Simulation summary

r²SCAN gives Zr9W4Ni [P63/mmc] a plasma frequency of 1.92 eV, an rms electron group velocity at E_F of 1.78 ×10⁵ m/s, a product of electrical resistivity ρ and carrier mean free path λ of 26.0 ×10⁻¹⁶ Ω m², a minimum plasma frequency of 1.84 eV, a Drude plasma energy (maximum over directions) of 2.07 eV and a product of bulk resistivity and mean free path (ρ_0λ) along the optimal axis of 22.3 ×10⁻¹⁶ Ω m².

r²SCAN predicts that tetragonal SrCu4BiP2 [P4/mmm, No. 123] has a real part of the relative permittivity at 633 nm of 1.6 and an imaginary relative permittivity (2nk) at 633 nm of 11.

r²SCAN predicts that rhombohedral LaPdAuIn [R3m, No. 160] has a La 5d electron count per atom (filled states) of 2.1, a centre of gravity of the occupied La 5d states with respect to the Fermi energy of -2.62 eV, a La 4f electron count per atom (filled states) of 0.2, a centre of gravity of the occupied La 4f states with respect to the Fermi energy of -2.20 eV, a Pd 4d electron count per atom (filled states) of 9.3 and a centre of gravity of the occupied Pd 4d states with respect to the Fermi energy of -3.00 eV.

HSE gives C12H18N2Zn [P-1] a calculated E_g of 3.39 eV.

r²SCAN shifted to the HSE06 gap predicts that YZr9O20 [P1] has a calculated E_onset − E_g of 0.04 eV, an optical absorption coefficient for vertical transitions at a wavelength of 589 nm of 0.00 per μm and a limiting efficiency of a 0.5-micrometre-thick solar cell based on the direct absorption spectrum of 17.5 %.

r²SCAN+U+rVV10 gives triclinic C6H18Mn2O16 [P-1, No. 2] a Weiss constant θ of 0.21 K.

r²SCAN gives monoclinic TiVAl [C2/m, No. 12] a worst-axis ρ_0λ of 66.0 ×10⁻¹⁶ Ω m².

r²SCAN gives 1:2 ordered perovskite Ba3CaNb2O9 an elongation of the Wulff shape of 1, a flatness of the equilibrium crystal habit of 1.28, a fractional area of the dominant set of symmetry-equivalent faces on the Wulff polyhedron of 58 %, an area-weighted mean surface energy from the Wulff construction of 0.934 J m-2, an energy of formation of a 5 nm nanocrystal of -3.136 eV atom⁻¹ and a sphericity of the equilibrium crystal shape of 0.93.

r²SCAN gives orthorhombic Sc3Rh3Ga8 [Immm, No. 71] an absorption cross section per unit volume of a small sphere in water from 400 to 700 nm of 13 μm²/μm³ and an absorption cross section per unit volume of a small sphere in water from 700 to 1350 nm of 5.2 μm²/μm³.

HSE predicts that a (11-20)-oriented trigonal Ni2AuInSb surface [P3m1, No. 156] (6.3 Å film) has a vacuum work function of 4.59 eV.

WC gives an Y-on-Ba substitution in rhombohedral Ba2LaTaO6 [R-3, No. 148] (25% Y) a calculated max. energy gap near E_F of 3.366 eV and a calculated gap between the highest occupied and lowest unoccupied levels of 0.000 eV.

r²SCAN gives LaPdAl2Ge [I4mm] a shear modulus of elasticity of 53.6 GPa, an E-modulus of 135 GPa, a Poisson coefficient of 0.26, a density of 6.18 g/cm3, a K of 95.0 GPa and a universal elastic anisotropy index of 0.12.

r²SCAN predicts that tetragonal Ti2TaRe2Ag2 [I4/mmm, No. 139] has a calculated E_g of 0.00 eV.

HSE predicts that CaV2O4 [P21/m] has a calculated E_g of 2.67 eV. Measurements on CaV2O4 (Pnma) find an optical gap of 0.07 eV (onset of optical conductivity, optical conductivity from reflectivity).

HSE gives rhombohedral AgTaO3 [R-3c, No. 167] a calculated E_g of 3.41 eV.

r²SCAN predicts that a single Pt ↔ Zn site swap in rhombohedral ZnPtF6 [R-3, No. 148] (charge: 0) has an antisite pair formation energy (nearby sites) of 3.01 eV.

r²SCAN gives monoclinic Ag7Au3 [C2/m, No. 12] a single-crystal elastic constant C44 of 44.1 GPa, a single-crystal elastic constant C55 of 21.6 GPa, a single-crystal elastic constant C66 of 40.7 GPa, a single-crystal elastic constant C15 of 11.4 GPa, a single-crystal elastic constant C25 of 2.9 GPa and a single-crystal elastic constant C35 of -11.6 GPa.

r²SCAN+DMFT at 600 K with a fixed double counting gives Zr3NbSe8 [R-3m] a DMFT magnetic-ion character of the band-edge states (lesser of the two edge values, 0 if there is no gap or a broad band defines it) of 0.00 %.

HSE gives orthorhombic Sr2Ru2NiIrAs4 [C222, No. 21] a lowest zone-center optical phonon frequency (negative if imaginary) of 50.96 cm⁻¹.

r²SCAN+U predicts that hexagonal Li8CoO6 [P63cm, No. 185] has a B/G of 1.54, a longitudinal sound velocity v_L of 7.70 km s⁻¹, a transverse sound velocity of 4.55 km s⁻¹, an average sound velocity of 5.04 km s⁻¹, a characteristic Debye temperature Θ of 714 K and a κ_L,min of 2.1 W/m·K.

r²SCAN+U gives rhombohedral Cs2KMo3F12 [R-3m, No. 166] a formation energy from the elements of -2.92 eV atom⁻¹.

r²SCAN predicts that tetragonal AgAuTe2 [P4/mmm, No. 123] has an ε_2^inter(0.5 eV) of 52, an ε_2^inter(0.75 eV) of 40, an ε_2^inter(1 eV) of 13, an ε_2^inter(1.25 eV) of 5.6, an ε_2^inter(1.5 eV) of 2.9 and an ε_2^inter(2 eV) of 4.1.

r²SCAN+rVV10 gives monoclinic TlV3O8 [P2/c, No. 13] an average volume per atom of 15.2 Å3/atom. Experiment gives TlV3O8 (P21/m) a volume of 13.55 Å³/atom (diffraction).

r²SCAN predicts that tetragonal NbRu2 [I4/mmm, No. 139] (on the lattice of MoRu2) has a mean nearest-neighbour (NN) spacing of 2.599 Å and an average Nb-site bond length (12 nearest neighbors) of 2.788 Å.